Calculated properties

Calculations on monoclinic C₁₀H₁₂BrNO₃S [P2₁, No. 4] with r2SCAN+rVV10 yield an absolute value of the nuclear quadrupole coupling constant of sulfur of 4.74 MHz, a frequency of the uppermost S NQR line of 2.39 MHz, a Br-site Vzz of 75.1 ×10²¹ V/m², an EFG asymmetry parameter η at the Br site of 0.11, an absolute value of the nuclear quadrupole coupling constant of bromine of 561 MHz and a frequency of the uppermost Br NQR line of 281 MHz. With PBE0-1/3, we obtain for cubic SrMnGa₃ [Pm3̄m, No. 221] a highest spin moment of any atom of 3.540 μB. With SCAN+rVV10, we obtain for hexagonal niobium dioxide [P6₃/mmc, No. 194] a volume per atom of 12.2 Å^3/atom. Measurements on NbO2 (I41/a) find a volume of 11.68 Å³/atom (diffraction). With r2SCAN+U, we obtain for rhombohedral Na₂CeCo₃F₁₂ [R3̄m, No. 166] an onset of opposite-spin states below the top of the valence band of 0.08 eV and a CBM offset between the two spin channels of 0.00 eV. Calculations on tetragonal AgCuAl₂Se₄ [I4̄2m, No. 121] with r2SCAN meta-GGA (remark: without LO-TO splitting) yield a highest phonon wavenumber at q = 0 (without LO–TO splitting) of 385 1/cm. Calculations on CrRuP [Pnma] with r2SCAN meta-GGA yield a ΔE_hull of 0.0 meV per atom, a cohesive energy of 5.02 eV per atom and a crystallographic density Dx of 7.63 g/cc. Calculations on monoclinic Na₄LiV₃O₈ [C2/m, No. 12] with HSE06 hybrid DFT yield a magnitude of the largest V magnetic moment within atomic spheres of 1.49 μB. With r2SCAN+rVV10, we obtain for monoclinic Cs₂AgU₃Se₈ [Cm, No. 8] a net magnetization of 0.025 T and a spin polarization at EF of 86 %. Calculations on tetragonal MgCdGa₄S₈ [P4̄, No. 81] with r2SCAN meta-GGA yield a ΔE_hull of 4 meV per atom, a cohesive energy of 3.66 eV per atom and a crystallographic density Dx of 3.53 g/cc. With DFT-LDA, we obtain for orthorhombic Mg₂ZrO₄ [Pbam, No. 55] (remark: doubtful: it includes the strain energy of another functional's geometry) a ΔEf of -3.32 eV per atom. Calculations on the F_{Se} defect in ternary skutterudite Rh₂Ge₃Se₃ (18f position, fractional coordinates 0.02, 0.19, 0.33, synthesis conditions most favouring the defect) with r2SCAN with HSE06 band edges yield a charge-state +1 formation energy (EF at the VB maximum) of 1.31 eV, a charge-state -1 formation energy (EF at the VB maximum) of 2.54 eV and a charge-state -2 formation energy (EF at the VB maximum) of 3.64 eV. With r2SCAN meta-GGA, we obtain for Sc4GeSbSe2 [P2/m] a DOS at EF with SOC of 0.27 per eV per atom. With r2SCAN+rVV10, we obtain for monoclinic Rb₃Bi₂PuTe₆ [C2/m, No. 12] a dNN(Bi–Te) of 3.16 angstrom, a dNN(Pu–Te) of 3.16 angstrom and a dNN(Rb–Te) of 3.62 angstrom. With r2SCAN+rVV10, we obtain for Fm-3m NiSi2(111) on P63/mmc InGaO3(0001) a closest atomic contact across the interface of 1.67 angstrom and an interfacial dipole of 0.31 eV. With r2SCAN meta-GGA, we obtain for tetragonal Be₂Am₂GeO₇ [P4̄2₁m, No. 113] a net magnetic moment μ of 1.00 μB per atom. With r2SCAN+rVV10, we obtain for monoclinic Ge₅P₆Se₅ [Pm, No. 6] a crystallographic density Dx of 4.32 g/cc, a signed distance to the hull of all other phases (positive above) of 45 meV per atom and a cohesive energy of 3.56 eV per atom.